Calculated properties

Compound; Space group; Functional; Log moment slope with log volume; Hydrostatic bulk modulus [GPa]; observed
Mg2FeRuAs2; C2/m; r2SCAN; 0.61; 99.1; -
Fe5Si3; #140; r2SCAN; 1.02; 186; Fe5Si3 (P63/mcm): bulk modulus 172 GPa (Synchrotron XRD to 96 GPa)
Ca12P6N; R-3; r2SCAN+rVV10; 0.21; 48.1; -
Fe3Hf2Ir; #166; r2SCAN; 1.02; 179; -